LiSnF₃ (#160)
functional: HSE06+D3
magnetic moment: 0.00 μ_B/atom

1T-PtSSe, 2D sheet, 1 layer
functional: PBE+D3(BJ)
energy of cleavage: 0.65 J m-2

ErPdSb (P63mc)
functional: r²SCAN+rVV10
theoretical density: 10.05 g/cm^3
decomposition energy ΔE_d (compound minus competing phases): 62 meV atom⁻¹
density of states at the Fermi level: 0.08 per eV per atom

O3-NaRhO₂, +2% biaxial strain in the (11-20) plane
functional: DFT-r2SCAN
calculated band gap: 1.52 eV
measured: unstrained NaRhO2 (R-3m): band gap = 1.8 eV (298 K, UV-vis diffuse reflectance)

Ti₂Cd (#139)
functional: MACE-MPA-0 (machine-learned potential)
lowest zone-center optical phonon frequency (negative if imaginary): 106.2 1/cm

Ti₂IrSi (#225)
functional: DFT-r2SCAN
cell volume per atom: 15.0 A^3/atom

VZrTi₂N₂ (#38)
functional: PET-OMAD-S (machine-learned potential)
lowest zone-center optical phonon frequency (negative if imaginary): 135.5 1/cm

NaCuFe₂Te₃S (#8)
functional: DFT-r2SCAN
theoretical density: 4.58 g/cm^3
decomposition energy ΔE_d (compound minus competing phases): 53 meV atom⁻¹
cohesion energy: 3.40 eV per atom